Calculated properties

Q: What does r2SCAN+rVV10 give for monolayer GaS on RuAl(110)?
A: The W_ad (unrelaxed) is 1.328 J/m^2, the height of the monolayer above the substrate surface is 2.354 Å, the work function Φ of the contact is 4.840 eV and the sheet-induced vacuum level shift is -0.435 eV.

Q: What does r2SCAN+U+rVV10 give for NH₄FeBr₃ (P1, no. 1)?
A: The average atomic basin volume of nitrogen from Bader analysis is 16.2 Å^3, the average atomic basin volume of hydrogen from Bader analysis is 3.2 Å^3, the average atomic basin volume of iron from Bader analysis is 11.6 Å^3 and the average atomic basin volume of bromine from Bader analysis is 35.7 Å^3.

Q: What does r²SCAN give for La₂Hf₂O₇ (C2/m, no. 12)?
A: The electron effective mass m* is 0.52 m₀.

Task: estimate the r²SCAN result for PdPt2Ga2 (C2/m).
Answer: Ga 4p orbital occupancy per atom 2.1 and occupied Ga 4p band centre relative to E_F -4.29 eV

Q: What does LDA give for Heusler Ni2MnSn (Fm-3m)?
A: The spin magnetic moment μ_S on the nickel atom is 0.22 μB and the spin magnetic moment μ_S on the manganese atom is 3.23 μB.

Task: estimate the GAM result for TiCo₂Ga (Fm3̄m, no. 225).
Answer: elastic stiffness coefficient c12 118.7 GPa, elastic stiffness coefficient c44 139.4 GPa, largest local spin magnetic moment μ_spin 0.738 μB, ν_VRH 0.235, speed of sound (longitudinal, polycrystalline) 6.286 km/s and transverse acoustic velocity v_T in polycrystalline form 3.698 km/s

Q: What does r2SCAN+rVV10 give for YCu₅(101̄0) grown on Cr(100)?
A: The interface separation energy is 2.79 J/m^2, the shortest interatomic distance across the interface is 2.40 Å and the work function of YCu₅ minus that of Cr is 0.54 eV.

Q: What does HSE give for Pb₂OF₂ (P4₂/nmc, no. 137)?
A: The computed direct band gap is 4.09 eV, the computed energy gap including spin-orbit interaction is 3.71 eV and the computed direct band gap with SOC is 3.90 eV.

Q: What does PET-MAD-S 1.6 (machine-learned potential) give for ZrCoBi (F4̄3m, no. 216) (uniaxial strain ∥ [110]: +2%)?
A: The mean phonon thermal conductivity κ_ph at a temperature of 300 K is 14.38 W/m-K and the Tr(κ_L)/3 at room temperature with zero isotopic mass variance is 14.62 W/m-K.
Measurements on unstrained ZrCoBi (F-43m) find a thermal conductivity of 9 W/(m K) (polycrystal, 295 K, less the electrons' part).

Q: What does r²SCAN give for Ba₂TlBi₂ (Immm, no. 71)?
A: The computed band-gap energy is 0.00 eV.

Q: What does r²SCAN give for BaSrMgWO₆ (F4̄3m, no. 216) (pressurized to 5 GPa)?
A: The computed band-gap energy is 3.31 eV.

Q: What does r2SCAN+U give for Co₄B₆O₁₃ (I4̄3m, no. 217)?
A: The F_vib including zero-point energy at 50 K is 110 meV/atom, the F_vib including zero-point energy at 100 K is 109 meV/atom, the F_vib including zero-point energy at 200 K is 105 meV/atom, the F_vib including zero-point energy at 298 K is 96 meV/atom, the F_vib including zero-point energy at 600 K is 40 meV/atom and the F_vib including zero-point energy at 1000 K is -82 meV/atom.